Simulation summary

Crystal; Space group; Case; Functional; Remark; Result; measured
junitoite (CaZn2Si2O7·H2O); -; at 300 K; DFT-r2SCAN; -; constant-volume heat capacity 2.40 MJ/(m³ K); -
CdH4K2; I4/mmm, tetragonal; on the lattice of K2MgH4; HSE06@PBE; -; theoretical bandgap energy 1.89 eV; -
AuCr2Pd9; P4/mmm, tetragonal; -; DFT-r2SCAN; -; "Cr 3d PDOS at E_F (states/eV/Cr atom) 1.91; Pd 4d PDOS at E_F (states/eV/Pd atom) 1.29; Au 5d PDOS at E_F (states/eV/Au atom) 0.35"; -
LiMg2Ga; Fm-3m; -; DFT-r2SCAN; -; average volume per atom 18.1 Å^3/atom; volume 17.72 Å³/atom (diffraction)
ordered InGa0.5Al0.5Sb0.5As2.5; Cm, monoclinic; -; DFT-HSE06; -; theoretical lowest direct band-gap energy E_dir 1.028 eV; -
AgRuSc2; P4/mmm, tetragonal; -; DFT-r2SCAN; -; "plasma frequency ω_p 5.1 eV; Fermi-surface rms of the electron group velocity 0.60 ×10⁶ m/s; logarithmic average phonon frequency ω_log 14 meV; root-mean-square phonon energy ħω_2 weighted by electron–phonon coupling 19 meV; λ⟨ω²⟩ 85 meV²; λ-weighted median phonon energy 13 meV"; -
InSiTe3; C2/m, monoclinic; -; DFT (LDA); doubtful: it includes the strain energy of another functional's geometry; formation enthalpy -0.17 eV/atom; -
Pd2ScY; P4/mmm, tetragonal; -; DFT-r2SCAN; -; "Im ε_inter at ħω = 3 eV 4.3; Im ε_inter at ħω = 5 eV 10"; -
Bi2CoRhZr2; Pm, monoclinic; -; DFT-r2SCAN; -; "hull distance 10 meV per atom; cohesion energy 4.97 eV/atom; ρ 10.12 g/cc; formation energy with SOC -0.572 eV/atom"; -
Al4BaO7; Pmn2_1, orthorhombic; Tm incorporated on the Ba sublattice; r2SCAN with HSE06 band edges; "further charges may be stable; 4f levels left out"; "trap level E_t − E_v (1+/0) 5.16 eV; donor ionization energy (1+/0) 0.90 eV"; -
Np3O12PtRb2; R-3m, rhombohedral; -; DFT-r2SCAN; -; "hull distance 34 meV per atom; cohesion energy 5.51 eV/atom; ρ 6.75 g/cc; formation energy with SOC -2.547 eV/atom"; -
C28H18Eu2N4O16S2; P-1, triclinic; -; r2SCAN+rVV10; -; formation enthalpy -0.65 eV/atom; -
C2CuSY4; P-6m2, hexagonal; -; DFT-r2SCAN; -; "mean Y Bader volume 15.0 Å³; mean Cu Bader volume 27.1 Å³; mean C Bader volume 20.8 Å³; mean S Bader volume 26.8 Å³"; -
BaRhO3; P63/mmc; -; DFT-r2SCAN; -; theoretical bandgap energy 0.00 eV; -
CeK2Se6U2; C2/m, monoclinic; -; r2SCAN+rVV10; -; "nearest-neighbour U–Se distance 2.89 Å; nearest-neighbour Ce–Se distance 2.97 Å; nearest-neighbour K–Se distance 3.31 Å"; -
MoNi6In; P4/mmm; -; DFT-PBEsol; -; average volume per atom 11.9 Å^3/atom; -